tetragonal Sr₂Ag₃AlGe₄ (P4̄m2) by DFT-r2SCAN → Ge 4p orbital occupancy per atom 3.3, occupied Ge 4p band centre relative to E_F -2.75 eV
double perovskite Ba₂NiMoO₆ by r2SCAN+U → maximum magnetic moment on an individual atom 1.72 μ_B, saturation magnetic polarisation J_s 0.00 T, FM stabilisation energy against the most favourable competing order -14 meV per magnetic atom; vs experiment: ordered moment = 2.04 μB (for Ni, by neutron diffraction, on a powder)
anatase TiO₂ (I4₁/amd) by rigid-ion Morse (force field) → volume 11 A^3/atom; vs experiment: volume = 11.36 Å³/atom (diffraction)
tetragonal Y₄ScIn₅ (P4/mmm) by DFT-r2SCAN → L* value 81, CIELAB a* (+ red, − green) 1, b* -1, colour coordinate C* (CIELAB) 1
cubic ScZr₃N₄ (Pm3̄m) by DFT-PBEsol → electron-phonon mass enhancement parameter λ 0.527, electron MFP at 300 K 7.827 nm
CaRuCl6 (C2/m) by r2SCAN+rVV10 → nearest-neighbour Ru–Cl distance 2.33 Å, nearest-neighbour Ca–Cl distance 2.74 Å
triclinic C₂₆H₁₀F₂N₄S₂ (P1̄), pressure: 4 GPa by optB86b-vdW → calculated band-gap energy 0.4 eV
orthorhombic TiV₂Au (Ama2) by DFT-r2SCAN → plasma frequency 2.31 eV, r.m.s. Fermi speed 1.97 ×10⁵ m/s, resistivity–mean free path product (ρλ) 19.7 ×10⁻¹⁶ Ω m², minimum plasma energy ħω_p 2.18 eV, highest plasma frequency ω_p in any direction 2.48 eV, resistivity scaling figure of merit ρλ for the best axis 17.5 ×10⁻¹⁶ Ω m²
monoclinic ZrHfSe₂Te₂ (P2/m) by optB86b-vdW → mean density of states in a window of roughly ±0.2 eV centred on E_F 0.184 states/eV per atom
orthorhombic MgCu₅In₇ (Imm2) by DFT-r2SCAN → Cu 3d orbital occupancy per atom 9.8, occupied Cu 3d band centre relative to E_F -3.42 eV, In 5s orbital occupancy per atom 1.2, occupied In 5s band centre relative to E_F -5.78 eV, In 5p orbital occupancy per atom 2.3, occupied In 5p band centre relative to E_F -3.75 eV
tetragonal V₂WMn₃ (P4/mmm) by DFT-r2SCAN → theoretical density 9.35 g cm⁻³
InN by RPBE → orientation-averaged shear modulus G 52.6 GPa, E_iso 136 GPa, ν_iso 0.297, C11 189 GPa, C12 83.3 GPa, C13 67.4 GPa; vs experiment: C12 = 104 GPa (298 K); InN (P63mc): C11 = 225 GPa (film, grazing-incidence inelastic x-ray scattering), C13 = 108 GPa (film, grazing-incidence inelastic x-ray scattering)